First-principles data

According to r²SCAN, Ba2BiNbO6 (R-3) has a mean atomic volume of 15.8 Å3/atom.
At the r²SCAN level, orthorhombic Ba8IrAu3 (#21) shows a mean atomic volume of 48.3 Å3/atom.
At the r²SCAN level, tetragonal Hf2RuGa2 (#127) shows a mean atomic volume of 17.0 Å3/atom.
At the r²SCAN level, orthorhombic Mg3RhGa (#63) shows a mean atomic volume of 17.9 Å3/atom.
At the GGA-PBEsol level, CdAuF5 (P-1) shows a mean atomic volume of 16.5 Å3/atom.
According to r²SCAN+D3(BJ), rhombohedral ordered In0.4Al0.6N (#160) (under biaxial strain of +2% in the (0001) plane) has a mean atomic volume of 12.7 Å3/atom.
At the r²SCAN+U level, triclinic Mn2(PO4)(P2O7) (#2) shows a mean atomic volume of 11.9 Å3/atom.
At the r²SCAN level, hexagonal Th7Ni3 (#186) shows a mean atomic volume of 25.9 Å3/atom. Measurements on it find a volume of 26.23 Å³/atom (diffraction).